Task: estimate the optB88-vdW result for Nb7Pt (P4/mmm).
Answer: average volume per atom 17.9 Å³/atom

Q: What does r2SCAN meta-GGA give for NASICON-type silver titanium phosphate?
A: The average volume per atom is 12.9 Å³/atom.

In experiments on LuAsO4 (I41/amd), the highest zone-centre phonon is 905 cm⁻¹ (polarised Raman).
Task: estimate the r2SCAN meta-GGA result for LuAsO4 (I41/amd) (remark: without LO-TO splitting).
Answer: highest Γ-point phonon frequency 895 cm⁻¹

Task: estimate the r2SCAN+rVV10 result for the SiC (110) (zinc blende type)/Na (110) interface (remark: this method failed its lab check).
Answer: reversible work per unit area to separate the interface into two free surfaces 1.23 J m⁻², work of adhesion (capped at twice the metal surface energy) 0.53 J m⁻² and contact angle (CA) 0 degrees